CmSeBr [P21/c] was studied in r2SCAN+rVV10, where its mean net Bader charge per curium atom equals 1.84 e, its mean Bader effective charge QB of Se equals -1.14 e and its mean Bader effective charge QB of Br equals -0.70 e.
YbPuO4 [R-3m] was studied in DFT-r2SCAN, where its E_hull equals 0.0 meV atom⁻¹, its cohesive energy per atom equals 6.11 eV atom⁻¹, its density ρ equals 10.82 g/cm3 and its ΔHf (incl. SOC) equals -3.406 eV atom⁻¹.
BaIn4Ir [Pmma] was studied in DFT-r2SCAN, where its second-order elastic constant C44 equals 42.6 GPa, its second-order elastic constant C55 equals 23.3 GPa and its second-order elastic constant C66 equals 48.3 GPa.
MgSnN2 [I-42d] (+2% uniaxial strain along [100]) was studied in DFT-HSE06, where its calculated bandgap energy equals 2.1 eV. Experiment gives unstrained MgSnN2 (alloy, Fm-3m) a band gap of 2.3 eV.
Within DFT-r2SCAN, the (10-11) surface of CdO6PbU [P312] (remark: may be polar) is found to have a specific surface energy of 0.8 J/m2.
GeO4Zr [I41/amd] (at 300 K) was studied in DFT-r2SCAN, where its third-order anharmonic force in classically sampled thermal configurations as a percent of the harmonic force equals 13, its four-phonon share of heat-carrying phonon scattering in per cent equals 5 and its percentage contribution of tunneling to thermal conductivity equals 4.
Within DFT-r2SCAN, hexagonal Dy2O3 is found to have a ⟨ε∞⟩ of 4.20, an orientationally averaged static dielectric constant ε(0) of 18.7, a mean polar optical phonon energy of 66 meV and an average phonon energy of 38 meV. In the lab, Dy2O3 (phase not stated) shows an electronic permittivity of 3.42 (optical-region permittivity, evaporated thin film, amorphous or polycrystalline) and a static permittivity of 14 (gate dielectric).
CuInS5Zn3 [C2221] was studied in DFT-r2SCAN, where its density ρ equals 4.39 g/cm3, its energy above the convex hull of competing phases equals 5 meV atom⁻¹ and its cohesive energy per atom equals 3.39 eV atom⁻¹.